## LiY2RuO6 [C2/m], under an applied pressure of 20 GPa
r2SCAN results
max. atomic spin moment ms: 1.999 Bohr magnetons

## Li2MgZrO4 [Imm2]
HSE06 results
theoretical band gap: 4.7 eV

## Li4MnTaO6 [C2]
r2SCAN+U results
Curie temperature TC: 6.2 K
magnetic transition temperature (MFA): 8.2 K
ΘCW: 8.2 K
bandwidth of the spin-wave dispersion: 1.7 meV
quadratic spin-wave dispersion coefficient: 4.7 meV Å²
exchange stiffness A: 0.07 pJ/m

## Sc4IrAu3 [P4/mmm]
r2SCAN results
Sc 3d partial density of states at the Fermi level per eV per Sc atom: 0.68
Ir 5d partial density of states at the Fermi level per eV per Ir atom: 0.67
Au 5d partial density of states at the Fermi level per eV per Au atom: 0.11

## Sr2InAlO5 [Pnma]
r2SCAN results
density: 5.17 g/cm3
formation energy with respect to competing phases: 10 meV/atom
cohesive energy Ec: 5.47 eV per atom

## KMn2O(HPO4)(PO4) [P21/m]
r2SCAN+U shifted to the HSE06 gap results
static index of refraction (electronic only): 1.77
ε_inf: 3.14
refractive index at 589 nm: 1.83
birefringence Δn at long wavelengths: 0.066
double refraction for 589 nm light: 0.093
photon energy at which the direct absorption coefficient reaches 1 μm⁻¹: 2.82 eV

## Ca2Zn3Sn6 [Cmcm]
r2SCAN results
Drude plasma frequency: 3.25 eV
√⟨v_F²⟩: 6.50 ×10⁵ m/s
interconnect figure of merit ρλ: 33.0 ×10⁻¹⁶ Ω m²
minimum unscreened plasma frequency: 2.46 eV
ωp,max: 3.63 eV
ρλ product along the best axis: 27.3 ×10⁻¹⁶ Ω m²

## Co4Ni3 [P63/m]
r2SCAN results
cell volume per atom: 11 Å^3/atom

## BaAg2SnTeSe3 [P1]
r2SCAN+rVV10 results
electron effective mass: 0.47 m_0

## Sc6SiGeS4 [Pmmn], (2,2) superlattice
PBEsol results
cell volume per atom: 18 Å^3/atom

## Rb7Li5Cd3Mn2Fe2Se14 [C2]
HSE06 results
theoretical band gap: 2.4 eV

## CuZnRuO4 [Imma]
r2SCAN results
K/μ: 3.26
compressional wave velocity: 6.11 km/s
transverse sound velocity: 2.85 km/s
average elastic wave velocity vm: 3.21 km/s
Debye temperature: 431 K
minimum lattice thermal conductivity κ_min: 1.3 W/m·K

## Mg2OsH6 [Fm-3m]
r2SCAN results
enthalpy of formation: -0.4 eV per atom

## calcium borohydride borate [Cmc21]
r2SCAN results
cell volume per atom: 10 Å^3/atom
measured: volume 9.69 Å³/atom (298 K, diffraction)

## MoNi4Pt3 [I4/mmm]
r2SCAN results
resistivity–mean free path product along the worst axis: 13.0 ×10⁻¹⁶ Ω m²

## scandium(III) telluride [R-3c]
a learned potential, on a structure that the potential relaxed and DFT didn't results
MLIP-relaxed volume (no DFT relaxation): 29.50 Å^3/atom
MLIP formation energy (MLIP-relaxed structure, no DFT relaxation): -1.374 eV per atom
ML-potential decomposition energy (negative if stable, structure relaxed by the potential and not by DFT): 40 meV/atom
measured: Sc2Te3 (Fddd): volume 29.41 Å³/atom (298 K, diffraction)

## BaZn2(PO4)2 [P21/c], Zn self-interstitial (Zn(i))
r2SCAN with HSE06 band edges results
remark: further charges may be stable
zero-phonon transition energy for hole capture by the q = 0 defect: 3.32 eV
reorganization energy for hole capture by the q = 0 defect: 1.58 eV
average phonon energy ⟨ħω⟩ for hole trapping at a defect of charge 0: 41 meV
lower-bound Huang-Rhys factor for capture of a hole by the defect with charge 0: 38.7
classical hole capture barrier (q = 0): 0.48 eV
PL peak position for radiative hole capture by the 0 charge state: 1.74 eV

## BaZnS2 [P3121]
r2SCAN results
enthalpy of formation: -1.7 eV per atom

## Ga7Se10 [R32]
r2SCAN+rVV10 results
enthalpy of formation: -0.7 eV per atom

## Mo2ReSSe5 [Cm], -0.8% biaxial strain in the (001) plane
r2SCAN+D3(BJ) results
lowest zone-center optical phonon frequency (negative if imaginary): 62.70 1/cm

## Sr3Ga2O6 [I4/mmm], neutral vacancy on the Sr sublattice (V(Sr)), 4e (0, 0, 0.18), Sr-rich environment
r2SCAN results
formation energy E_f: 7.9 eV

## Hf2Ti4Sn3C3 [C2/c]
r2SCAN results
Ti–C nearest-neighbor distance: 2.15 angstrom
Hf–C nearest-neighbor distance: 2.23 angstrom
Ti–Sn nearest-neighbor distance: 2.98 angstrom

## Ca4Ta2O9 [P-3c1], mobile holes (h⁺)
HSE06 + spin-orbit coupling results
remark: The holes are so heavy that they may hop rather than move in bands, which the calculation assumes
Seebeck coefficient S at T = 900 K and doping concentration 1e+18 cm⁻³: 869 uV/K
Seebeck coefficient S at T = 900 K and doping concentration 1e+19 cm⁻³: 671 uV/K
Seebeck coefficient S at T = 900 K and doping concentration 1e+20 cm⁻³: 473 uV/K
Seebeck coefficient S at T = 900 K and doping concentration 1e+21 cm⁻³: 273 uV/K

## CsRhMo2O8 [P-3m1]
r2SCAN results
bulk modulus B: 34 GPa